Formula	Space group	Method	Result	lab value
pyrochlore Ho₂Ti₂O₇	-	DFT (r2SCAN)	elastic shear modulus 114 GPa; modulus of elasticity in tension 289 GPa; Poisson coefficient 0.27; ρ_calc 7.03 g/cm^3; bulk modulus B 210 GPa; universal anisotropy index A^U 0.02	density 6940 kg/m³, bulk modulus 213 GPa (high-pressure X-ray diffraction)
CsMoO₃F(110) slab	P-42₁m	r²SCAN+rVV10	γ_surf 0.53 J/m2	-